non-crystalline Zn-Ga-O (cation ratio Zn:Ga = 66:34) by r2SCAN+rVV10 (remark: a learned potential made the glass) => Cahill-Pohl minimum thermal conductivity at 300 K 0.94 W/(m K), Cahill-Pohl minimum thermal conductivity at high temperature 1.1 W/(m K), longitudinal speed of sound 5.01 km/s, transverse speed of sound 2.54 km/s
gray arsenic, at 0.5 GPa by r2SCAN+D3(BJ) => volume 21.3 Å³ per atom; vs observed: As (R-3m) at ambient pressure: volume = 21.52 Å³/atom (299 K, diffraction)
film of tetragonal CaGeN<sub>2</sub>(001) on cubic AlP(100) by r2SCAN+rVV10 => work of separation 3.64 J/m², shortest distance across 1.92 Å, interface dipole -2.79 eV
tetragonal Y<sub>2</sub>Mn<sub>3</sub>RuSi<sub>4</sub> (P-4m2) by DFT (r2SCAN) => magnetisation 0.22 T, spin polarisation at Fermi level 23 %
orthorhombic LiGaCl<sub>3</sub> (Pnma) by DFT (r2SCAN) => vibrational free energy (50 K) 31 meV/atom, vibrational free energy (100 K) 27 meV/atom, vibrational free energy (200 K) 6 meV/atom, vibrational free energy (298 K) -25 meV/atom, vibrational free energy (600 K) -162 meV/atom, vibrational free energy (1000 K) -404 meV/atom
orthorhombic La<sub>2</sub>Zr<sub>2</sub>O<sub>7</sub> (lanthanum zirconate) (Cmc2<sub>1</sub>) by DFT (r2SCAN) => powder d 0.75 pm/V, largest d with pump and harmonic polarised alike 1.14 pm/V, Miller ratio 0.019 pm/V
tetragonal ScHf<sub>2</sub>Si<sub>2</sub> (P4/mbm) by DFT (r2SCAN) => resistivity times mean free path along worst axis 21.3 ×10⁻¹⁶ Ω m², spin polarisation of current 19 %
monoclinic Li<sub>2</sub>HfO<sub>3</sub> (lithium hafnate) (C2/c) by DFT (r2SCAN) => density 6.70 g/cm³, energy above competing phases -23 meV/atom, cohesive energy 6.01 eV/atom; vs observed: Li2HfO3 (Cc): density = 6.54 g/cm³ (directly measured, not X-ray density)
orthorhombic Mg<sub>2</sub>BN<sub>2</sub>Cl (Pbca) by r2SCAN shifted to the HSE06 gap => refractive index at long wavelengths 1.82, electronic permittivity 3.30, refractive index at 589 nm 1.85, birefringence at long wavelengths 0.078, birefringence at 589 nm 0.082, Abbe number 41
monoclinic CH<sub>3</sub>O<sub>3</sub>PSn (tin(II) methylphosphonate) (P2<sub>1</sub>/c) by r2SCAN and r2SCAN+rVV10 => static dielectric constant 6.1
tetragonal CaYAlO<sub>4</sub> (CALYO) (I4mm), (001) facet by DFT (r2SCAN) (remark: may be polar) => surface energy 1.59 J/m²
tetragonal La<sub>4</sub>In<sub>2</sub>O (I4/mmm) by DFT (r2SCAN) => bulk modulus 56 GPa